Simulation summary

MnHg<sub>2</sub>In<sub>4</sub>Sn<sub>2</sub> in C2/m, no. 12 was studied in r²SCAN, where its mean atomic volume equals 25.9 A^3/atom.
BaSrLuBiO<sub>6</sub> in F-43m, no. 216 was studied in OFR2, where its mean atomic volume equals 15.1 A^3/atom.
Within r²SCAN, Cd<sub>4</sub>SnSiO<sub>8</sub> in P2/m, no. 10 is found to have a mean atomic volume of 11.8 A^3/atom.
Within r²SCAN, Sr2Pd6ZnAs in C2/m is found to have a mean atomic volume of 20.8 A^3/atom.
Within r²SCAN, HfZrSi in Ima2, no. 46 is found to have a mean atomic volume of 19.0 A^3/atom.
Pb<sub>4</sub>SSe<sub>2</sub>Te in F222, no. 22 (-1.5% isotropic strain within the (110) plane) was studied in r²SCAN, where its mean atomic volume equals 29.7 A^3/atom.
Within MACE-MPA-0 (machine-learned potential), rocksalt CdS (+3% isotropic strain within the (111) plane) is found to have a mean atomic volume of 21.5 A^3/atom. In experiments on unstrained CdS (F-43m), the volume is 24.81 Å³/atom (diffraction).
VCoSi in F-43m, no. 216 was studied in r²SCAN, where its mean atomic volume equals 13.0 A^3/atom. Measurements on VCoSi (Pnma) find a volume of 12.23 Å³/atom (293 K, diffraction).
Within r2SCAN+U, a random alloy of Ni0.625Zn0.375WO4 in P2/c is found to have a mean atomic volume of 10.8 A^3/atom.
P<sub>2</sub>O<sub>5</sub> in P2<sub>1</sub>/m, no. 11 was studied in r2SCAN+rVV10, where its mean atomic volume equals 11.8 A^3/atom. As measured, P2O5 (Pnma) has a volume of 11.50 Å³/atom (233 K, diffraction).
Within r²SCAN, KEuW<sub>2</sub>O<sub>8</sub> in C2/c, no. 15 is found to have a mean atomic volume of 13.6 A^3/atom. In experiments on KEuW2O8 (C2/c), the volume is 13.38 Å³/atom (diffraction).
Within PET-OMAD-S (machine-learned potential), CaAl<sub>2</sub>S<sub>4</sub> in I422, no. 97 (uniaxial strain ∥ [100]: -1.6%) is found to have a mean atomic volume of 21.0 A^3/atom.